Computed values

- orthorhombic Fe5CoGa2 (space group Pbam): r²SCAN bulk modulus 163 GPa
- monoclinic MnFeCoSb (space group P2_1/m): r²SCAN bulk modulus 98 GPa
- tetragonal BaAu4ZnIn (space group I-4m2): PBEsol bulk modulus 88 GPa
- rhombohedral RbScC2S6 (space group R-3): MACE-MPA-0 (machine-learned potential) (remark: doubtful: it relaxed to a cell whose proportions differ from the given one's by over 8%) bulk modulus 27 GPa
- monoclinic Mn5Co2 (space group C2/c): PBEsol bulk modulus 311 GPa
- YAP (YAlO3): r²SCAN bulk modulus 210 GPa; vs observed: bulk modulus = 204 GPa (room-temperature measured value quoted from Poirier)
- NaLiLaYTe4 (space group P2/m): PBEsol bulk modulus 32 GPa
- orthorhombic SrFe2OSe2 (space group Pmmn): r²SCAN bulk modulus 52 GPa
- monoclinic Ag2AuAsTe4 (space group P2/m): r²SCAN+rVV10 bulk modulus 52 GPa
- monoclinic Ba2Mg6Zn (space group C2/m): r²SCAN bulk modulus 26 GPa
- tetragonal Cu2AuAl (space group I4/mmm): r²SCAN bulk modulus 153 GPa
- AlB2-type TaB2 (space group P6/mmm): r²SCAN bulk modulus 317 GPa; vs observed: bulk modulus = 336.3 GPa (AlB2-type hexagonal, powder, equation of state from high-pressure X-ray diffraction)
- Ni2Ag3 (space group R-3m): PBEsol bulk modulus 151 GPa
- orthorhombic HfMo3 (space group Immm): r²SCAN bulk modulus 214 GPa
- hexagonal CoTe (space group P6_3/mmc): r²SCAN bulk modulus 81 GPa
- rhombohedral Ba2MgPd (space group R3m): r²SCAN+rVV10 bulk modulus 16 GPa
- Mg3Pt2Ga (space group Fd-3m): r²SCAN bulk modulus 106 GPa
- tetragonal Ti4RuPd (space group P4/mmm): r²SCAN bulk modulus 163 GPa
- hexagonal BaMg3Au2 (space group P6/mmm): r²SCAN bulk modulus 51 GPa
- Ti3MnFe8Ga4 (space group P4mm): r²SCAN bulk modulus 118 GPa
- CuCd2GaTe4 (space group I-42m): r²SCAN bulk modulus 46 GPa
- Th7Rh3 (space group P63mc): r²SCAN bulk modulus 78 GPa
- BiRhS2 (space group R-3m): r²SCAN bulk modulus 91 GPa
- trigonal LiCu6In3Hf2O12 (space group P-31m): r²SCAN bulk modulus 121 GPa
- monoclinic LiCuO2 (space group C2/m): r²SCAN bulk modulus 92 GPa
- orthorhombic TlAgS (space group Pnma): r²SCAN bulk modulus 34 GPa
- tetragonal ScHfSb (space group P4/nmm): r²SCAN+rVV10 bulk modulus 97 GPa
- orthorhombic PtCu5 (space group Cmmm): r²SCAN bulk modulus 181 GPa
- BaCeO3 (space group Imma): r²SCAN bulk modulus 119 GPa
- orthorhombic YTiAg4 (space group Cmmm): PBEsol bulk modulus 105 GPa
- monoclinic Ga2Se5 (space group C2/m): rVV10 bulk modulus 24 GPa
- hexagonal Ti4GaSn (space group P-6m2): r²SCAN bulk modulus 120 GPa